First-principles data

Formula & Space group & Case & experiment & Method & Result \\
\hline
tetragonal manganese chromium oxide MnCrO$_{4}$ & I4$_{1}$md & - & - & r²SCAN+U & density 5.05 g/cm³; states at Fermi level 0.11 per eV per atom \\
rhombohedral potassium iron tin oxide K$_{2}$Fe$_{2}$Sn$_{3}$O$_{10}$ & R3 & - & - & r²SCAN+U & magnetic moment 0.00 μB/atom \\
orthorhombic TlOF & Fddd & - & TlOF (cubic, I213): density = 9.9 g/cm³ & r2SCAN & density 9.81 g/cm³; energy above competing phases 40 meV/atom; cohesive energy 3.29 eV/atom \\
tetragonal intermetallic RhHgPb & P4/mbm & - & - & PBEsol & rise of pressure for each kelvin at fixed volume and 300 K by PBEsol 3.78 MPa/K \\
rhombohedral tin iodide SnI$_{2}$ & R$\bar{3}$m & - & SnI2 (monoclinic, C2/m): density = 5285 kg/m³, or 5.285 g/cm³ (298 K) & rVV10 & lattice constant a 4.532 Å; density 4.951 g/cm³; mean distance to the nearest neighbour 3.234 Å; mean distance from Sn to its 6 nearest neighbours 3.234 Å \\
B1 AgBr & - & - & formation enthalpy = -23.78 kcal/mol (298.15 K) & r2SCAN & formation energy -0.54 eV/atom \\
rhombohedral Ca$_{2}$NH & R$\bar{3}$m & gap: HSE06, wavelength: 589, thickness: 500 & - & r²SCAN with independent particles and HSE06's gap, where absorption reaches 1 per μm & photon energy at which absorption reaches 1 per μm 3.23 eV \\
cubic zirconium titanium nitride Zr$_{3}$TiN$_{4}$ & Pm$\bar{3}$m & - & - & PBEsol & electron-phonon coupling constant λ 0.825; electrons' mean free path at 300 K 4.003 nm \\
tetragonal intermetallic Ta$_{3}$Mn$_{8}$Al$_{5}$ & I4/mmm & double counting: following, kelvin: 600 & - & PBEsol+DMFT at 600 K, paramagnetic & paramagnet's gap by DMFT 0.0 eV; mass enhancement by DMFT 3.5; electronic heat capacity coefficient γ by DMFT, per formula unit 263.1 mJ/(mol K²); paramagnet's largest lasting local moment along one axis by DMFT 1.7 μB; largest instantaneous local moment along one axis by DMFT 2.54 μB \\
orthorhombic cobalt oxide CoO$_{2}$ & Pnnm & - & - & r²SCAN+U & largest atomic moment 0.36 μB; magnetisation 0.47 T; size of the spin polarisation at Fermi level 100 %; lead of parallel spins over the best other order 27 meV per magnetic atom \\
tetragonal thallium iron gallium oxide Tl$_{2}$FeGaO$_{4}$ & I$\bar{4}$ & - & - & r²SCAN+rVV10 & density 7.76 g/cm³; cohesive energy 4.43 eV/atom \\
Ti2CoBe & Fm-3m & - & - & PBE & density 5.18 g/cm³; energy above competing phases 71 meV/atom; cohesive energy 5.04 eV/atom; states at Fermi level 1.28 per eV per atom \\
orthorhombic cesium barium iodide CsBaI$_{3}$ & Pnma & - & - & r²SCAN+rVV10 & volume 47.6 Å³/atom \\
rutile RuO$_{2}$ & - & - & resistivity = 50 μΩ cm (approximate value), resistivity = 36 μΩ cm (along c, 295 K, AC four-probe) & PBEsol & resistivity from phonons at 300 K (in the basal plane) 39.18 μΩ cm; resistivity from phonons at 300 K (along c) 40.54 μΩ cm; electron-phonon coupling constant λ 0.929; electrons' mean free path at 300 K 4.365 nm \\
tetragonal yttrium gold silicide YAu$_{2}$Si$_{2}$ & I4/mmm & - & - & r2SCAN & density 9.74 g/cm³; energy above competing phases 7 meV/atom; cohesive energy 4.66 eV/atom; states at Fermi level 0.23 per eV per atom \\
orthorhombic lutetium silicide LuSi & Cmcm & - & density = 8.461 g/cm³ (X-ray) & LDA & density 8.97 g/cm³; states at Fermi level 0.45 per eV per atom \\
orthorhombic SrCaSe$_{2}$S$_{2}$ & F222 & - & - & HSE06+D3 & formation energy -1.58 eV/atom \\
orthorhombic Y$_{2}$O$_{2}$(CO$_{3}$) & Cmcm & - & - & r2SCAN & density 4.62 g/cm³; cohesive energy 6.82 eV/atom \\
monoclinic Mg(BF$_{4}$)F & C2/c & - & - & r²SCAN, of the electrons alone, at long wavelengths & birefringence 0.008; refractive index 1.354 \\
hexagonal intermetallic MgCu$_{2}$ & P6/mmm & constrained to the LaCu$_{2}$ lattice & - & r2SCAN & elastic constant C13 4.00 GPa; elastic constant C33 4.17 GPa; elastic constant C44 7.21 GPa; Drude plasma energy (mean over directions) 7.408 eV; Drude plasma energy (in the basal plane) 7.946 eV; Drude plasma energy (along c) 6.194 eV \\
cubic scandium carbide Sc$_{4}$C$_{3}$ & I$\bar{4}$3d & temperature: 600, bands: hse06, carriers: electrons, doping: 19 & - & perturbation theory (r²SCAN) & electronic permittivity, as AMSET was given it 16.2 \\
ZnCoAl4O8 & F-43m & - & - & r²SCAN+U & largest atomic moment 2.49 μB; magnetisation 0.00 T; lead of parallel spins over the best other order -3 meV per magnetic atom \\
tetragonal barium titanium oxide BaTiO$_{3}$ & P4bm & - & BaTiO3 (P4mm): smallest direct gap = 3.05 eV (298 K, optical absorption) & HSE06 & calculated least direct gap 3.58 eV \\
monoclinic GaAl$_{2}$NSb$_{2}$ & Cm & - & - & PBEsol & volume 21.0 Å³/atom \\